We ran HSE06 hybrid DFT on TlNpCl6 (P-31c) and found that its computed band gap is 1.9 eV. When In2GeS4 (I-4m2) is calculated with DFT-LDA, the computed band gap is 0.0 eV. When Sr2Ni6Sn (C2/m) is calculated with DFT (PBEsol), the computed band gap is 0.0 eV. We ran r2SCANh on MgHgZnSe3 (P3m1) and found that its computed band gap is 1.3 eV. We ran HSE06 hybrid DFT on CsRbSiO3 (C2/m) and found that its computed band gap is 5.6 eV. When SrAuBi (P63/mmc) is calculated with HSE06 hybrid DFT, the computed band gap is 0.0 eV. We ran HSE06 hybrid DFT on Hf3C2 (P4/mbm) and found that its computed band gap is 0.0 eV. We ran HSE06 hybrid DFT on CaCd2Sb2 (P-3m1) and found that its computed band gap is 0.8 eV. When Cs2YMn3Cl12 (R-3m) is calculated with HSE06 hybrid DFT, the computed band gap is 0.0 eV. When CdSbP (C2) (+0.5% uniaxial strain along [100]) is calculated with DFT (PBEsol) (remark: doubtful: the gap is so narrow that the bands may be crossed or inverted), the computed band gap is 0.1 eV. We ran r2SCAN+rVV10 on Cs5P2Br2 (Cmce) and found that its computed band gap is 0.1 eV. When lithium indium telluride (LiInTe2) (P-3m1) (at 2 GPa) is calculated with DFT-LDA (remark: doubtful: the gap is so narrow that the bands may be crossed or inverted), the computed band gap is 0.0 eV. Experiment gives LiInTe2 (chalcopyrite, I-42d) at ambient pressure a band gap of 1.46 eV. We ran HSE06 hybrid DFT on BaTi2VCo3Sb4 (R3m) and found that its computed band gap is 0.0 eV. When CaCrF4 (I4/mcm) is calculated with r2SCAN+U, the computed band gap is 3.1 eV. When scandium sesquisulfide (Sc2S3) (R-3c) is calculated with HSE06 hybrid DFT, the computed band gap is 2.6 eV. Measurements on Sc2S3 (Fddd) find a band gap of 2.53 eV (powder, diffuse reflection spectroscopy). When Mo2Co2PtNi (P4/mmm) (on the lattice of Fe2Co2PtNi) is calculated with HSE06 hybrid DFT, the computed band gap is 0.0 eV.